DFT results

We ran r2SCAN on CaLa2Rh2 [P4/mbm] and found that its 5d orbital population per La atom (occupied states) is 2.2, its occupied La 5d band centre relative to E$_{F}$ is -2.03 eV, its 4f orbital population per La atom (occupied states) is 0.2, its occupied La 4f band centre relative to E$_{F}$ is -1.61 eV, its 4d orbital population per Rh atom (occupied states) is 8.5 and its occupied Rh 4d band centre relative to E$_{F}$ is -2.03 eV.
We ran PBEsol on tetragonal Hf$_{2}$ZrSiO$_{8}$ [P-42m, No. 111] and found that its E$_{form}$ is -3.43 eV per atom.
When trigonal Sn$_{2}$TeS$_{6}$ [P-31m, No. 162] is calculated with HSE06+D3(BJ), the conduction-band effective mass is 0.50 m_0.
When rhombohedral FePtPdNi (11-20) [R3m, No. 160] (6.7 Å film) is calculated with HSE06, the magnetic moment per atom is 1.23 μ_B/atom.
We ran PBEsol on TiAlRu [Pmma] (2 + 2 superlattice) and found that its θ$_{D}$ from elastic constants is 426.8 K.
When PbZrO3 [R-3c] is calculated with HSE06, the calculated smallest direct gap is 3.78 eV, the calculated E$_{g}$ (with SOC) is 3.42 eV and the calculated direct band gap with SOC is 3.42 eV.
We ran r2SCAN on PbFe4PoO9 [Pmc21] and found that its magnetic moment per atom is 0.00 μ_B/atom.
When MoNi$_{3}$/AlGaAs$_{2}$ (110) is calculated with r2SCAN, the γ$_{int}$ is 0.85 J/m².
When tetragonal TaSi$_{2}$ [I4/mmm, No. 139] is calculated with r2SCAN (remark: metallic, and in good metals electrons carry most of the heat), the κ$_{el}$ at 300 K from the Wiedemann–Franz relation is 75 W/m·K, the ratio of bulk modulus to shear modulus is 1.25, the speed of sound (longitudinal) is 6.63 km/s, the shear sound velocity is 4.12 km/s, the Debye-averaged speed of sound is 4.54 km/s, the Debye characteristic temperature is 555 K and the theoretical minimum κ$_{L}$ is 1.4 W/m·K. In experiments on TaSi2 (P6422), the Debye temperature is 552 K (from elastic constants by resonant ultrasound spectroscopy).
When tetragonal MnZnGe [P4/nmm, No. 129] is calculated with SevenNet-0 (machine-learned potential) (remark: not the ground state; without LO-TO splitting), the highest phonon wavenumber at q = 0 (without LO–TO splitting) is 228 cm⁻¹.
When tetragonal Pd$_{2}$PtZn$_{5}$ [I4/mmm, No. 139] is calculated with r2SCAN, the CIELAB lightness is 86, the a* (CIELAB colour) is -1, the b* value is 19 and the CIELAB chroma C* is 19.
We ran r2SCAN on monoclinic WTi$_{3}$Mo$_{2}$C$_{6}$ (100) [C2/m, No. 12] (13.7 Å film) and found that its E$_{vac}$ − E$_{F}$ is 3.97 eV.
We ran r2SCAN on Ag1 Ca2 N1 [R3m, No. 160] and found that its ω$_{p}$ is 1.37 eV, its RMS Fermi velocity is 3.90 ×10⁵ m/s, its resistivity–mean free path product (ρλ) is 113 ×10⁻¹⁶ Ω m², its lowest plasma frequency ω$_{p}$ is 1.08 eV, its maximum plasma energy ħω_p is 1.49 eV and its resistivity × MFP along the best axis is 89.2 ×10⁻¹⁶ Ω m².
When orthorhombic MoCo$_{2}$ [Cmcm, No. 63] is calculated with r2SCAN, the ρ$_{calc}$ is 9.65 g/cm^3.
We ran r2SCAN on tetragonal ScHfRuAl [P4mm, No. 99] and found that its 3d-projected local density of states at the Fermi level per eV per scandium atom is 0.29, its 5d-projected local density of states at the Fermi level per eV per hafnium atom is 0.39, its 4d-projected local density of states at the Fermi level per eV per ruthenium atom is 0.43 and its 3p-projected local density of states at the Fermi level per eV per aluminum atom is 0.073.
We ran r2SCAN on KYGeCl6 [P-31c] and found that its E$_{g}$ (r2SCAN, no SOC) is 4.47 eV.
When orthorhombic ordered Sr$_{0.5}$Ca$_{0.5}$Au [Amm2, No. 38] is calculated with r2SCAN, the electric field gradient (EFG) V$_{zz}$ at strontium nuclei is -0.76 ×10²¹ V/m², the electric field gradient asymmetry η at the strontium nucleus is 0.55, the absolute value of eQV_zz/h at the strontium nucleus is 5.61 MHz, the maximum strontium nuclear quadrupole resonance (NQR) frequency is 0.912 MHz, the electric field gradient (EFG) V$_{zz}$ at calcium nuclei is 0.68 ×10²¹ V/m² and the electric field gradient asymmetry η at the calcium nucleus is 0.64.
We ran r2SCAN on orthorhombic SrLa$_{2}$Rh$_{4}$As$_{4}$ [Pmmm, No. 47] and found that its calculated energy gap is 0.00 eV.
When tetragonal HfMnIrAl [I-4m2, No. 119] is calculated with r2SCAN, the maximum spin moment within an atomic sphere is 3.75 μ_B.
When MnZrSnO6 [P42nm] is calculated with r2SCAN+U and HSE06 (remark: signs depend on the cell's orientation), the d15 coefficient is -0.3 pC/N, the d31 coefficient is 0.3 pC/N and the d33 coefficient is -0.5 pC/N.
We ran r2SCAN on a silicon atom occupying a gallium lattice site in orthorhombic GaAl$_{2}$BAs$_{4}$ [Pmm2, No. 25] (1 in 4) and found that its a is 3.835 angstrom, its lattice constant b is 7.756 angstrom, its cell parameter along the c axis is 5.474 angstrom, its average nearest-neighbor distance at the 4-coordinate dopant site is 2.418 angstrom and its ΔV$_{atom}$/V$_{atom}$ is -0.171 %.
We ran r2SCAN on tetragonal ordered W$_{0.5}$Mo$_{0.5}$B [I4$_{1}$md, No. 109] and found that its real part of the dielectric function at 633 nm is -3.5 and its imaginary part of the dielectric constant at a wavelength of 633 nm is 31.
When monoclinic Ca$_{5}$CuO$_{6}$ [C2/m, No. 12] is calculated with r2SCAN (remark: has imaginary modes), the most imaginary phonon frequency is -89 cm⁻¹, the phonon cut-off frequency ν$_{max}$ is 568 cm⁻¹ and the highest LO phonon frequency at Γ is 568 cm⁻¹.
When TlRhF5 [C2/c] is calculated with r2SCAN, the shortest Rh–F bond length is 1.89 angstrom and the shortest Tl–F bond length is 2.64 angstrom.
When the hydrogen interstitial in monoclinic LiTa$_{3}$O$_{8}$ [C2/c, No. 15] is calculated with r2SCAN with HSE06 band edges, the N$_{unpaired}$ (q = +1) is 0.00, the N$_{unpaired}$ (q = 0) is 1 and the N$_{unpaired}$ (q = -1) is 0.00.
When Lu(SeO3)F [P21/c] is calculated with r2SCAN (remark: without LO-TO splitting), the highest phonon wavenumber at q = 0 (without LO–TO splitting) is 839 cm⁻¹.
We ran r2SCAN on the random-alloy phase of Fe$_{x}$Mn$_{1-x}$Pt (x = 0.25) [P4/mmm, No. 123] (remark: One of its two starts of the spins gave no result, and may have been far lower, so its energies are only upper limits) and found that its cell volume per atom is 14.8 Å^3/atom.
When rhombohedral SrMgPdCu [R3m, No. 160] is calculated with r2SCAN, the mean net atomic charge of Sr from Bader analysis is 1.35 e, the mean net atomic charge of Mg from Bader analysis is 1.42 e, the mean net atomic charge of Pd from Bader analysis is -1.78 e and the mean net atomic charge of Cu from Bader analysis is -0.99 e.
When orthorhombic CoTeO$_{3}$ [Pnma, No. 62] is calculated with r2SCAN+U, the maximum spin moment within an atomic sphere is 2.61 μ_B, the average spin splitting within 1 eV below the valence band maximum is 0.024 eV, the mean spin-splitting energy over the first 1 eV of the unoccupied bands is 0.019 eV and the E(best non-AM order) − E(best AM order) is 0.4 meV per magnetic atom.
We ran r2SCAN on Sr2HfSnO6 [P21/c] and found that its root-mean-square displacement of tin atoms along a at 298 K is 0.052 angstrom, its RMS atomic displacement (Sn, b axis, 298 K) is 0.051 angstrom, its root-mean-square displacement of tin along the c axis at 298 K is 0.051 angstrom, its root-mean-square displacement of oxygen atoms along a at 298 K is 0.084 angstrom, its RMS atomic displacement (O, b axis, 298 K) is 0.089 angstrom and its root-mean-square displacement of oxygen along the c axis at 298 K is 0.085 angstrom.
We ran r2SCAN on cubic MgInF$_{6}$ [Fm-3m, No. 225] and found that its E$_{form}$ is -2.68 eV per atom.
We ran r2SCAN on monoclinic SrVO$_{2}$(PO$_{4}$) [P2$_{1}$/c, No. 14] and found that its root-mean-square displacement of phosphorus atoms along a at 298 K is 0.090 angstrom, its RMS atomic displacement (P, b axis, 298 K) is 0.071 angstrom, its root-mean-square displacement of phosphorus along the c axis at 298 K is 0.071 angstrom, its root-mean-square displacement of oxygen atoms along a at 298 K is 0.108 angstrom, its RMS atomic displacement (O, b axis, 298 K) is 0.092 angstrom and its root-mean-square displacement of oxygen along the c axis at 298 K is 0.098 angstrom.